Calculated properties

When Mg substituting for In in SrScPt2In (space group I-4m2) (1 in 5) is calculated with HSE06, the density of states within about 0.4 eV of the Fermi level is 0.481 states/eV per atom.
When AlLaF₆ (space group Fm3̄m) is calculated with r2SCAN, the mean Bader charge (La) is 2.43 e, the mean Bader charge (Al) is 2.65 e and the mean Bader charge (F) is -0.85 e.
We ran r2SCAN on SiC (space group P63mc) and found that its cohesive energy is 6.44 eV/atom and its density is 3.22 g/cm³. Experiment gives SiC (phase not stated) a cohesive energy of 1185 kJ/mol. Experiment gives SiC (α, P63mc) a density of 3.2 g/cm³ (ceramic, sintered).
When Sn₆AuPd (space group C2/m) is calculated with r2SCAN, the electrons per atom (filled shells, Pd 4d) is 9.3, the band centre from the Fermi level (filled shells, Pd 4d) is -3.64 eV, the electrons per atom (filled shells, Au 5d) is 9.5, the band centre from the Fermi level (filled shells, Au 5d) is -5.31 eV, the electrons per atom (filled shells, Sn 5s) is 1.6 and the band centre from the Fermi level (filled shells, Sn 5s) is -6.92 eV.
We ran r2SCAN on a neutral O vacancy defect in ScBa₂O₄ (space group I4/mmm) (4e site (0, 0, 0.16), under O-rich conditions) and found that its unrelaxed formation energy is 1.48 eV and its change of net moment is -2 μB.
We ran LAK on Ni2SiO4 (space group Fd-3m) and found that its elastic constant C33 is 343 GPa, its elastic constant C44 is 106 GPa and its elastic constant C66 is 106 GPa. In experiments on it, the C44 is 106 GPa (single crystal, 293 K, Brillouin spectroscopy).
When a Ca vacancy defect in C2A (Ca₂Al₂O₅) (space group Ima2) is calculated with HSE06, the emission width at 300 K (electron capture at charge -1) is 0.73 eV.
We ran r2SCAN+SOC on IrNi (space group Cm) and found that its magnetic anisotropy constant is 11.2 MJ/m³, its magnetic anisotropy energy is 1.1 meV per magnetic atom, its magnetic anisotropy field is 52 T, its magnetic hardness parameter is 6.95, its bound on the energy product is 58 kJ/m³ and its spin magnetisation is 0.54 T.
When cubic zirconium oxide sulfide (300 K) is calculated with r2SCAN, the lattice thermal conductivity is 9.1 W/(m K), the isotopically pure lattice thermal conductivity is 9.4 W/(m K), the lattice thermal conductivity in 100 nm grains is 6.0 W/(m K), the lattice thermal diffusivity is 4.2 mm²/s, the isochoric heat capacity is 2.19 MJ/(m³ K) and the heat capacity weighted anharmonic linewidth percent of frequency is 0.76.
When Ga₂Sc (space group P6/mmm) is calculated with r2SCAN, the permittivity at 633 nm (ε1) is 4.8 and the permittivity at 633 nm (ε2) is 23.
When AlY₂La (space group Immm) is calculated with r2SCAN, the colour CIELAB (L*) is 80, the colour CIELAB (a*) is 1, the colour CIELAB (b*) is 0.00 and the colour CIELAB (C*) is 1.
We ran PBEsol on Ti₃BO (space group Pnma) and found that its magnetic moment is 0.00 μB/atom.